{"formula": "LaB6 (Pm-3m, Z = 1, 294 K)", "source": "experimental", "volume of the conventional unit cell [Å³]": 71.75}
{"formula": "HfGa2Fe (Pnma, 48 atoms per cell, diffraction)", "source": "experimental", "volume of the conventional unit cell [Å³]": 743.8}
{"formula": "Co2CrGa (Fm-3m, Z = 4, 298 K)", "source": "experimental", "volume of the conventional unit cell [Å³]": 195.6}
{"formula": "Cu2H2C2N3Cl2 (Pnna, Z = 4, 90 K, diffraction)", "source": "experimental", "volume of the conventional unit cell [Å³]": 576.6}
{"formula": "ZnCr2O4 (I41/amd, 28 atoms per cell, 5.4 K, synchrotron X-ray powder diffraction)", "source": "experimental", "volume of the conventional unit cell [Å³]": 288}
{"formula": "V3Si (Cr3Si type, Pm-3n, Z = 2)", "source": "experimental", "volume of the conventional unit cell [Å³]": 105.6}
{"formula": "SrLiCoF6 (P21/c, 36 atoms per cell, diffraction)", "source": "experimental", "volume of the conventional unit cell [Å³]": 471.6}
{"formula": "Ta (P-4, 30 atoms per cell, 120 K, diffraction)", "source": "experimental", "volume of the conventional unit cell [Å³]": 548.9}
{"formula": "Nb3Ge (A15, Pm-3n, Z = 2)", "source": "experimental", "volume of the conventional unit cell [Å³]": 136.6}
{"formula": "UMn2Ge2 (ThCr2Si2 type, I4/mmm, Z = 2)", "source": "experimental", "volume of the conventional unit cell [Å³]": 172.3}
{"formula": "BaCuTe2O7 (Ama2, Z = 4, diffraction)", "source": "experimental", "volume of the conventional unit cell [Å³]": 609.4}
{"formula": "In (I4/mmm, 2 atoms per cell, diffraction)", "source": "experimental", "volume of the conventional unit cell [Å³]": 52.29}
{"formula": "SrPdAs (P63/mmc, Z = 2, 295 K, powder XRD)", "source": "experimental", "volume of the conventional unit cell [Å³]": 140.4}
{"formula": "ZnCr2O4 (spinel, Fd-3m, 56 atoms per cell, X-ray diffraction)", "source": "experimental", "volume of the conventional unit cell [Å³]": 577.4}
{"formula": "C9H7NS2 (P21/c, 76 atoms per cell, 295 K, diffraction)", "source": "experimental", "volume of the conventional unit cell [Å³]": 857.5}
{"formula": "MgAl2O4 (spinel, Fd-3m, 56 atoms per cell, quenched from 1073 K, X-ray diffraction)", "source": "experimental", "volume of the conventional unit cell [Å³]": 528.1}
{"formula": "ZrB12 (D2f, Fm-3m, Z = 4)", "source": "experimental", "volume of the conventional unit cell [Å³]": 406.9}
{"formula": "Na3LuSi2O7 (P63/m, 78 atoms per cell, diffraction)", "source": "experimental", "volume of the conventional unit cell [Å³]": 1046}
{"formula": "Ba2NaOsO6 (Fm-3m, Z = 4, 10 K, time-of-flight neutron powder diffraction)", "source": "experimental", "volume of the conventional unit cell [Å³]": 562.8}
{"formula": "H14PdC4N2Cl2 (P21/c, Z = 2, 293 K, diffraction)", "source": "experimental", "volume of the conventional unit cell [Å³]": 479.2}
{"formula": "SbMoOF9 (P21/c, Z = 4, diffraction)", "source": "experimental", "volume of the conventional unit cell [Å³]": 745.2}
{"formula": "BaB2H2O5 (P2/c, Z = 6, 293 K, diffraction)", "source": "experimental", "volume of the conventional unit cell [Å³]": 594.3}
{"formula": "Pd5GaP (tetragonal, P4/mmm, 7 atoms per cell)", "source": "experimental", "volume of the conventional unit cell [Å³]": 100.9}
{"formula": "BaB2O4 (R3c, hexagonal axes, Z = 18, 98 K, diffraction)", "source": "experimental", "volume of the conventional unit cell [Å³]": 1732}
{"formula": "HoCoSi (Pnma, 12 atoms per cell, polycrystal, 295 K, powder XRD)", "source": "experimental", "volume of the conventional unit cell [Å³]": 199.7}
{"formula": "TiO2 (I41/amd, Z = 4, powder X-ray diffraction)", "source": "experimental", "volume of the conventional unit cell [Å³]": 136.8}
{"formula": "W2C (ε-Fe2N type, P-31m, Z = 3, powder, sintered at 1920 K, composition about WC0.43-0.45, neutron diffraction)", "source": "experimental", "volume of the conventional unit cell [Å³]": 110}
{"formula": "NpO2F2 (hexagonal, R-3m, hexagonal axes, Z = 3)", "source": "experimental", "volume of the conventional unit cell [Å³]": 237.5}
{"formula": "Fe3GeTe2 (P63/mmc, Z = 2, single crystal, 295 K, single-crystal X-ray diffraction)", "source": "experimental", "volume of the conventional unit cell [Å³]": 225.3}
{"formula": "CsHgBr3 (P32, Z = 3, 296 K, diffraction)", "source": "experimental", "volume of the conventional unit cell [Å³]": 555.5}
{"formula": "VTeH7C2NO5 (P21/c, 68 atoms per cell, 100 K, diffraction)", "source": "experimental", "volume of the conventional unit cell [Å³]": 673.4}
{"formula": "CrNiO4 (Cmcm, 24 atoms per cell, diffraction)", "source": "experimental", "volume of the conventional unit cell [Å³]": 276.2}